Compound, Space group, Case, Theory, Remark, Result, experiment
In3Ir, "Pnma, #62", -, DFT-r2SCAN, -, "ħω_p 3.53 eV; RMS Fermi velocity 5.12 ×10⁵ m/s; interconnect figure of merit ρλ 22.4 ×10⁻¹⁶ Ω m²; ωp,min 3.35 eV; Drude plasma energy (maximum over directions) 3.67 eV; resistivity–mean free path product along the best axis 22.0 ×10⁻¹⁶ Ω m²", -
diamond cubic elemental tin, -, -1% biaxial strain parallel to (110), DFT-HSE06, -, average volume per atom 34.7 A^3/atom, unstrained Sn (Fd-3m): volume = 34.19 Å³/atom (diffraction)
α-tungsten diphosphide (110), -, 8.7 Å thick layer, DFT-r2SCAN, -, electronic DOS in a window of about ±0.2 eV centered on the Fermi energy 0.448 states/eV per atom, -
chalcopyrite lithium aluminum ditelluride, -, -, r2SCAN+rVV10, -, bulk modulus 32 GPa, -
InMg3Te4, "Cmmm, #65", -, DFT-HSE06, -, calculated bandgap energy 0.00 eV, -
Cs5Se3, "I4/m, #87", -, r2SCAN+rVV10, -, Cs 5p orbital occupancy per atom 6.0; DOS-weighted average of E − E_VBM over occupied Cs 5p states -8.64 eV; Se 4p orbital occupancy per atom 5.2; DOS-weighted average of E − E_VBM over occupied Se 4p states -0.73 eV, -
Ca4N4Ti, "P-1, #2", -, DFT-HSE06, -, net magnetization 0.00 μB/atom, -
F6LiRu, "P312, #149", -, DFT-HSE06, -, maximum atom-resolved spin moment 1.893 μ_B, -
Mn2Te4Zn, "Fd-3m, #227", -, DFT-r2SCAN, -, ΔEf -0.47 eV per atom, -
Ca4BiSbO, I4mm, -, r2SCAN shifted to the HSE06 gap + SOC, -, calculated absorption edge offset above Eg 0.30 eV; optical absorption edge at 10 μm⁻¹ (direct transitions only) 2.15 eV; coefficient of direct absorption for 589 nm light 9.3 per μm; photovoltaic efficiency limit of a 0.5 μm film from direct optical transitions 23.0 %, -
Ac3O8PuRb4, "R-3m, #166", -, r2SCAN+U, -, average volume of rubidium atoms by Bader partitioning 26.0 Å^3; average volume of actinium atoms by Bader partitioning 22.7 Å^3; average volume of plutonium atoms by Bader partitioning 19.8 Å^3; average volume of oxygen atoms by Bader partitioning 17.4 Å^3, -
BiInO4, "P2/c, #13", p-type conduction, r2SCAN + SOC, "The undoped crystal's own electrons and holes change the coefficient by 10 μV/K or more up to 10¹⁹ per cm³ at 300 K, up to 10²⁰ at 600 K and up to 10²¹ at 900 K, and the second set's often at heavier doping and lower temperature too. Those values, of which some even have their sign reversed, hang on the gap, and on giving electrons and holes the same relaxation time. r2SCAN usually makes a gap too narrow. HSE06 gives these bands a gap of 1.16 eV", Seebeck coefficient at 900 K and a carrier concentration of 1e+18 cm⁻³ -130 μV K⁻¹; Seebeck coefficient at 900 K and a carrier concentration of 1e+19 cm⁻³ -131 μV K⁻¹; Seebeck coefficient at 900 K and a carrier concentration of 1e+20 cm⁻³ -49 μV K⁻¹; Seebeck coefficient at 900 K and a carrier concentration of 1e+21 cm⁻³ 266 μV K⁻¹, -
Au3Zn, "P4/mmm, #123", -, PET-OMAD-S (machine-learned potential), -, lowest zone-center optical phonon frequency (negative if imaginary) 61.98 cm-1, -
cubic perovskite potassium trifluoromagnesate, -, Li atom occupying a Mg lattice site (LiMg), DFT-HSE06, further charges may be stable, (0/-) level relative to the valence band maximum 0.78 eV; (0/-) level's depth below the conduction band minimum 8.82 eV, -
C10H16O4, "P21, #4", -, r2SCAN+rVV10, -, C 2p orbital occupancy per atom 2.8; DOS-weighted average of E − E_VBM over occupied C 2p states -4.43 eV; H 1s orbital occupancy per atom 0.7; DOS-weighted average of E − E_VBM over occupied H 1s states -5.08 eV; O 2p orbital occupancy per atom 4.6; DOS-weighted average of E − E_VBM over occupied O 2p states -3.72 eV, -
GaPdSc, "P63/mmc, #194", -, DFT-r2SCAN, -, Pd–Ga nearest-neighbor distance 2.54 Å; Sc–Pd nearest-neighbor distance 2.97 Å, -